DFT results

| Crystal | Space group | Functional | Result | observed |
|---|---|---|---|---|
| Mg3VRh4 | P4/mmm | DFT-r2SCAN | energy above the hull (EAH) 40 meV per atom; cohesive energy 4.45 eV atom⁻¹; N(EF) 0.52 per eV per atom; bare Sommerfeld coefficient 9.84 mJ/(mol K²); density 7.71 g/cc | - |
| AlTi4S8 | F-43m | DFT-r2SCAN | energy above the hull (EAH) 0.0 meV per atom; cohesive energy 5.07 eV atom⁻¹; N(EF) 0.19 per eV per atom; bare Sommerfeld coefficient 5.7 mJ/(mol K²); density 3.16 g/cc | - |
| Mn5Pd6Ga | Immm | DFT-r2SCAN | energy above the hull (EAH) 19 meV per atom; cohesive energy 4.18 eV atom⁻¹; N(EF) 0.36 per eV per atom; bare Sommerfeld coefficient 10.2 mJ/(mol K²); density 9.25 g/cc | - |
| Sr5ZnIn2 | Pbam | DFT-r2SCAN | energy above the hull (EAH) 48 meV per atom; cohesive energy 2.24 eV atom⁻¹; N(EF) 0.23 per eV per atom; bare Sommerfeld coefficient 4.40 mJ/(mol K²); density 4.19 g/cc | - |
| Y6RuAg5 | Cmmm | DFT-r2SCAN | energy above the hull (EAH) 13 meV per atom; cohesive energy 4.11 eV atom⁻¹; N(EF) 0.73 per eV per atom; bare Sommerfeld coefficient 20.6 mJ/(mol K²); density 7.04 g/cc | - |
| CsUZrTe5 | Pmma | r2SCAN+rVV10 | energy above the hull (EAH) 0.0 meV per atom; cohesive energy 4.25 eV atom⁻¹; N(EF) 0.32 per eV per atom; bare Sommerfeld coefficient 6.08 mJ/(mol K²); density 6.53 g/cc; ΔEf with SOC -1.087 eV atom⁻¹ | - |
| ThPt2 | I4/mmm | DFT-r2SCAN | energy above the hull (EAH) 0.0 meV per atom; cohesive energy 7.09 eV atom⁻¹; N(EF) 0.29 per eV per atom; bare Sommerfeld coefficient 2.07 mJ/(mol K²); density 16.35 g/cc; ΔEf with SOC -1.301 eV atom⁻¹ | - |
| La2ScCu3Ge4 | P-4m2 | DFT-r2SCAN | energy above the hull (EAH) 76 meV per atom; cohesive energy 4.56 eV atom⁻¹; N(EF) 0.14 per eV per atom; bare Sommerfeld coefficient 3.4 mJ/(mol K²); density 6.85 g/cc | - |
| Ga5Al3 | C2/m | DFT-r2SCAN | energy above the hull (EAH) 112 meV per atom; cohesive energy 3.01 eV atom⁻¹; N(EF) 0.38 per eV per atom; bare Sommerfeld coefficient 7.28 mJ/(mol K²); density 5.29 g/cc | - |
| K3PaPu2Se6 | C2/m | r2SCAN+rVV10 | energy above the hull (EAH) 0.0 meV per atom; cohesive energy 4.54 eV atom⁻¹; N(EF) 0.77 per eV per atom; bare Sommerfeld coefficient 21.7 mJ/(mol K²); density 6.02 g/cc; ΔEf with SOC -1.758 eV atom⁻¹ | - |
| Sc5RhIr4 | P4/mmm | DFT-r2SCAN | energy above the hull (EAH) 5 meV per atom; cohesive energy 6.52 eV atom⁻¹; N(EF) 0.21 per eV per atom; bare Sommerfeld coefficient 4.9 mJ/(mol K²); density 11 g/cc; ΔEf with SOC -1.096 eV atom⁻¹ | - |
| Ba3NiRuIrO9 | P-3m1 | r2SCAN+U | energy above the hull (EAH) 9 meV per atom; N(EF) 0.33 per eV per atom; bare Sommerfeld coefficient 11.6 mJ/(mol K²); density 7.39 g/cc; ΔEf with SOC -2.073 eV atom⁻¹ | - |
| CuSc6I10 | P-1 | r2SCAN+rVV10 | energy above the hull (EAH) 9 meV per atom; cohesive energy 3.77 eV atom⁻¹; N(EF) 0.50 per eV per atom; bare Sommerfeld coefficient 19.9 mJ/(mol K²); density 4.92 g/cc; ΔEf with SOC -1.166 eV atom⁻¹ | - |
| CoIrZnGa | F-43m | DFT-r2SCAN | energy above the hull (EAH) 37 meV per atom; cohesive energy 4.32 eV atom⁻¹; N(EF) 0.23 per eV per atom; bare Sommerfeld coefficient 2.12 mJ/(mol K²); density 12.37 g/cc; ΔEf with SOC -0.264 eV atom⁻¹ | - |
| Sr2AgSn3 | Cm | DFT-r2SCAN | energy above the hull (EAH) 64 meV per atom; cohesive energy 3.23 eV atom⁻¹; N(EF) 0.47 per eV per atom; bare Sommerfeld coefficient 6.66 mJ/(mol K²); density 6.10 g/cc; ΔEf with SOC -0.528 eV atom⁻¹ | - |
| Sc2Ti3Zn2 | R3m | DFT-r2SCAN | energy above the hull (EAH) 78 meV per atom; cohesive energy 3.73 eV atom⁻¹; N(EF) 0.66 per eV per atom; bare Sommerfeld coefficient 10.92 mJ/(mol K²); density 4.81 g/cc | - |
| CsTi2OSe2 | P4/mmm | DFT-r2SCAN | energy above the hull (EAH) 0.0 meV per atom; cohesive energy 4.95 eV atom⁻¹; N(EF) 0.23 per eV per atom; bare Sommerfeld coefficient 3.24 mJ/(mol K²); density 4.96 g/cc | - |
| MnCuGa | P6_3/mmc | DFT-r2SCAN | energy above the hull (EAH) 0.0 meV per atom; cohesive energy 3.51 eV atom⁻¹; N(EF) 0.28 per eV per atom; bare Sommerfeld coefficient 1.98 mJ/(mol K²); density 7.57 g/cc | - |
| Ba3Rh2Zn | P2_1/c | DFT-r2SCAN | energy above the hull (EAH) 14 meV per atom; cohesive energy 3.38 eV atom⁻¹; N(EF) 0.33 per eV per atom; bare Sommerfeld coefficient 4.74 mJ/(mol K²); density 6.04 g/cc | - |
| Pt2PoSe3 | C2/m | r2SCAN+rVV10 | energy above the hull (EAH) 48 meV per atom; cohesive energy 4.15 eV atom⁻¹; N(EF) 0.10 per eV per atom; bare Sommerfeld coefficient 1.50 mJ/(mol K²); density 9.32 g/cc; ΔEf with SOC -0.317 eV atom⁻¹ | - |
| BaNi2In | P6_3/mmc | DFT-r2SCAN | energy above the hull (EAH) 104 meV per atom; cohesive energy 3.62 eV atom⁻¹; N(EF) 0.69 per eV per atom; bare Sommerfeld coefficient 6.56 mJ/(mol K²); density 6.57 g/cc | - |
| Rb2PtI5 | Cmmm | r2SCAN+rVV10 | energy above the hull (EAH) 37 meV per atom; cohesive energy 2.82 eV atom⁻¹; N(EF) 0.08 per eV per atom; bare Sommerfeld coefficient 1.52 mJ/(mol K²); density 4.95 g/cc; ΔEf with SOC -0.921 eV atom⁻¹ | - |
| Ca2Ir12Si7 | P-6 | DFT-r2SCAN | energy above the hull (EAH) 0.0 meV per atom; cohesive energy 6.61 eV atom⁻¹; N(EF) 0.28 per eV per atom; bare Sommerfeld coefficient 13.9 mJ/(mol K²); density 13.71 g/cc; ΔEf with SOC -0.765 eV atom⁻¹ | - |
| EuPtSi | P2_13 | DFT-r2SCAN | energy above the hull (EAH) 0.0 meV per atom; cohesive energy 5.32 eV atom⁻¹; N(EF) 0.50 per eV per atom; bare Sommerfeld coefficient 3.51 mJ/(mol K²); density 9.42 g/cc; ΔEf with SOC -1.132 eV atom⁻¹ | - |
| SrPd9As2 | I4_1/amd | DFT-r2SCAN | energy above the hull (EAH) 53 meV per atom; cohesive energy 4.10 eV atom⁻¹; N(EF) 0.45 per eV per atom; bare Sommerfeld coefficient 12.6 mJ/(mol K²); density 9.80 g/cc | - |
| ScS | P6_3/mmc | DFT-r2SCAN | energy above the hull (EAH) 60 meV per atom; cohesive energy 5.55 eV atom⁻¹; N(EF) 0.54 per eV per atom; bare Sommerfeld coefficient 2.52 mJ/(mol K²); density 3.55 g/cc | ScS (Fm-3m): Sommerfeld coefficient 5.16 mJ/(mol K²) (below 9 K, from the specific heat, on a polycrystal); ScS (NaCl type, Fm-3m): density 3.66 g/cm³ (298 K) |
| Zr6FeSe2 | Pnnm | DFT-r2SCAN | energy above the hull (EAH) 10 meV per atom; cohesive energy 5.60 eV atom⁻¹; N(EF) 0.69 per eV per atom; bare Sommerfeld coefficient 14.58 mJ/(mol K²); density 6.93 g/cc | - |
| LaRh4In | F-43m | DFT-r2SCAN | energy above the hull (EAH) 95 meV per atom; cohesive energy 5.13 eV atom⁻¹; N(EF) 1.13 per eV per atom; bare Sommerfeld coefficient 16.02 mJ/(mol K²); density 10.33 g/cc | - |
| CuAlTiS4 | Imma | DFT-r2SCAN | energy above the hull (EAH) 10 meV per atom; cohesive energy 4.61 eV atom⁻¹; N(EF) 0.04 per eV per atom; bare Sommerfeld coefficient 0.56 mJ/(mol K²); density 3.58 g/cc | - |
| MnTeI | Pmmn | r2SCAN+rVV10 | energy above the hull (EAH) 88 meV per atom; cohesive energy 3.00 eV atom⁻¹; N(EF) 0.50 per eV per atom; bare Sommerfeld coefficient 3.54 mJ/(mol K²); density 5.72 g/cc; ΔEf with SOC -0.517 eV atom⁻¹ | - |
| La2Pd6AlB | R-3m | DFT-r2SCAN | energy above the hull (EAH) 86 meV per atom; cohesive energy 5.00 eV atom⁻¹; N(EF) 0.35 per eV per atom; bare Sommerfeld coefficient 8.2 mJ/(mol K²); density 8.57 g/cc | - |
| V2CP MAX phase | P63/mmc | DFT-r2SCAN | energy above the hull (EAH) 0.0 meV per atom; cohesive energy 5.87 eV atom⁻¹; N(EF) 0.41 per eV per atom; bare Sommerfeld coefficient 3.92 mJ/(mol K²); density 5.46 g/cc | density 5.38 g/cm³ |